AgAl3As2Te2 (Fmm2); DD-r2SCANH with spin-orbit coupling; smallest vertical gap relative to the band gap E_g, both from DD-r2SCANH: 0.00 eV
CrOS6Y4 (Pmn2_1); r²SCAN; magnetic moment per atom: 0.00 μB per atom
BBaCuLaO5 (P4bm); r²SCAN; elastic stiffness C11: 250 GPa; elastic stiffness C12: 89.2 GPa; elastic stiffness C13: 61.0 GPa; elastic stiffness C33: 165 GPa; elastic stiffness C44: 45.6 GPa; elastic stiffness C66: 68.7 GPa
GaPd2SbZr2 (I-42d), at 600 K; r²SCAN; wavenumber below which vibrational modes carry 50% of the heat current: 61 cm^-1; wavenumber below which vibrational modes carry 90% of the heat current: 129 cm^-1
B1 hafnium(III) nitride; r²SCAN; calculated density: 13.82 g/cc; formation energy with respect to competing phases: 37 meV atom⁻¹; cohesive energy: 7.52 eV per atom; density of states at the Fermi energy: 0.30 per eV per atom; vs measured: density = 13.6 g/cm³ (NaCl type), cohesive energy = 8.03 eV per atom (NaCl type)
Pd6S (P-31c); r²SCAN; bulk modulus: 154 GPa
CsFe2Se3 (Cmcm), at 300 K; r2SCAN+rVV10; lattice contribution to the thermal conductivity parallel to a: 0.74 W/m-K; lattice contribution to the b-axis thermal conductivity: 0.49 W/m-K; lattice thermal conductivity along the c axis: 2.8 W/m-K
CoGaIr2 (P4/mmm); r²SCAN; absorptive part of the interband relative permittivity at 0.5 eV: 25; absorptive part of the interband relative permittivity at 0.75 eV: 26; absorptive part of the interband relative permittivity at 1 eV: 25; absorptive part of the interband relative permittivity at 1.25 eV: 24; absorptive part of the interband relative permittivity at 1.5 eV: 25; absorptive part of the interband relative permittivity at 2 eV: 23
tetragonal bismuth(III) oxychloride (P4/nmm), antisite O on the Cl sublattice; r2SCAN+rVV10 with HSE06 band edges; no. of unpaired electrons for defect charge +3: 0.00; no. of unpaired electrons for defect charge +2: 1; no. of unpaired electrons for defect charge +1: 0.00; no. of unpaired electrons for defect charge 0: 1; no. of unpaired electrons for defect charge -1: 0.00
Fm-3m CaO(100) on I23 Bi12SiO20(100); r2SCAN+rVV10 with HSE06 band edges; valence-band edge of CaO above that of Bi12SiO20: -0.0482 eV; conduction-band edge of CaO above that of Bi12SiO20: 1.89 eV
PbSbO2Br (Cmcm); r²SCAN; density of states effective mass for electrons: 0.34 m_e; N_c at 300 K: 5e+18 cm⁻³; E_CB2 − E_CB1: 0.29 eV; effective hole mass: 1.9 m_e; valence-band density-of-states effective mass: 6.0 m_e; N_v at 300 K: 3.7e+20 cm⁻³
ordered Hg0.5Zn0.5Se (Cm), (010) surface plane, 8.3 Å film; SG4 (remark: doubtful: it includes the strain energy of another functional's geometry); surface energy: 0.22 J/m²
CsTe3TmZn (Cmcm), Te-site vacancy, site 8f at 0 0.38 0.55, in the growth that favours it most; r2SCAN+rVV10 with HSE06 band edges (remark: further charges may be stable); ΔE_f(q = +2) with the Fermi energy at the VBM: 0.40 eV; ΔE_f(q = +1) with the Fermi energy at the VBM: 1.10 eV; ΔE_f(q = 0) with the Fermi energy at the VBM: 1.66 eV
wurtzite cadmium(II) telluride; r2SCAN+rVV10; Cd 4d orbital occupancy per atom: 10; mean energy of the filled cadmium 4d states measured from the valence band edge: -8.33 eV; Te 5s orbital occupancy per atom: 1.9; mean energy of the filled tellurium 5s states measured from the valence band edge: -10.78 eV; Te 5p orbital occupancy per atom: 5.1; mean energy of the filled tellurium 5p states measured from the valence band edge: -2.00 eV
Co3Ga4 (R-3m); r²SCAN; maximum phonon wavenumber: 292 cm^-1; average phonon wavenumber: 184 cm^-1; Debye characteristic temperature from the first moment of the phonon spectrum: 353 K; maximum phonon gap width Δω_max: 0 cm^-1; zero-point energy (ZPE): 34.2 meV atom⁻¹; specific isochoric heat capacity c_v at T = 298 K: 0.357 J/(g K)
SSbSc2 (Pnma), (111) surface plane; r²SCAN; workfunction: 2.94 eV
CuPbY (P6_3mc), conduction electrons; r2SCAN with spin–orbit coupling (remark: The undoped crystal's own electrons and holes change the coefficient by 10 μV/K or more up to 10²¹ per cm³ at 300 K, up to 10²¹ at 600 K and up to 10²¹ at 900 K, and the second set's often at heavier doping and lower temperature too. Those values hang on the overlap, and on giving electrons and holes the same relaxation time. r2SCAN can close a real gap. HSE06 gives these bands no gap); 900 K Seebeck coefficient when doped to 1e+18 carriers per cubic centimeter: -35 uV/K; 900 K Seebeck coefficient when doped to 1e+19 carriers per cubic centimeter: -35 uV/K; 900 K Seebeck coefficient when doped to 1e+20 carriers per cubic centimeter: -37 uV/K; 900 K Seebeck coefficient when doped to 1e+21 carriers per cubic centimeter: -44 uV/K
AuSn (Fm-3m); BEEF-vdW; formation energy: -0.11 eV per atom; vs measured: AuSn (P63/mmc): formation enthalpy = -30.5 kJ/mol (at 273 K, by metal solution calorimetry)
FeHfZr (C2/m); r²SCAN; θ_CW: 317 K
CaH12Sr6 (R-3); r²SCAN; Sr-4d N(E_F) per eV per Sr atom: 0.50; Ca-3d N(E_F) per eV per Ca atom: 0.48; H-1s N(E_F) per eV per H atom: 0.014
Tl2SrSnO6 (R3); r²SCAN; effective hole mass parallel to the ab plane: 8.1 m_e; hole effective mass along c: 8.4 m_e
SnS2 (Fdd2); r²SCAN; bulk modulus: 11 GPa; vs measured: SnS2 (berndtite, P-3m1): bulk modulus = 29 GPa (single crystal, isothermal, linear P-V fit to 5 GPa, static compression)
K3NaSe8Sn3 (P4/nbm); r2SCAN0; formation energy: -0.97 eV per atom
MoO6RbTa (Imma); r²SCAN; b-axis hole effective mass: 1.3 m_e; hole effective mass along c: 2.5 m_e; m_h* along a: 4.4 m_e
Hf2Si deposited on Si(111), with segregated Sr; r2SCAN with HSE06 band edges (remark: this method failed its lab check); electron Schottky barrier: 0.49 eV; hole Schottky barrier: 0.62 eV
SrMgCu2Ge2 (P-3m1); r²SCAN; free-carrier plasma frequency: 4.70 eV; √⟨v_F²⟩: 6.38 ×10⁵ m/s; λ × ρ_0: 14.8 ×10⁻¹⁶ Ω m²; ħω_p,min: 4.02 eV; maximum plasma energy ħω_p: 5.00 eV; resistivity × MFP along the best axis: 13.4 ×10⁻¹⁶ Ω m²
N3NbTa2 (P-62c); PET-OMat-S (machine-learned potential); elastic stiffness constant C44: 188.9 GPa; polycrystalline Poisson's ratio ν (Hill average): 0.258; polycrystalline longitudinal elastic wave velocity v_l: 6.736 km/s; transverse sound velocity v_t of the polycrystalline aggregate: 3.850 km/s; elastic Debye temperature θ_D: 562.0 K
Cl6MnRbSc (P312); TASK; magnetic moment per atom: 0.56 μB per atom
MgPb3Se2Te2 (R3m); B3LYP; calculated bandgap: 1.37 eV
Ba3O8Ti3 (P-1); r2SCAN+U; Ba 5p orbital occupancy per atom: 5.9; mean energy of the filled barium 5p states measured from the valence band edge: -13.04 eV; Ti 3d orbital occupancy per atom: 2.1; mean energy of the filled titanium 3d states measured from the valence band edge: -4.67 eV; O 2p orbital occupancy per atom: 5.0; mean energy of the filled oxygen 2p states measured from the valence band edge: -4.66 eV
rock-salt chromium(III) nitride; r2SCAN+rVV10; shear modulus μ: 196 GPa; Young's modulus (Y): 475 GPa; vs measured: Young's modulus = 400 GPa (B1-NaCl)
ordered Sn0.5Ge0.2Si0.3 (Imm2), -1.6% biaxial strain in the (100) plane; HSE; calculated bandgap: 0.00 eV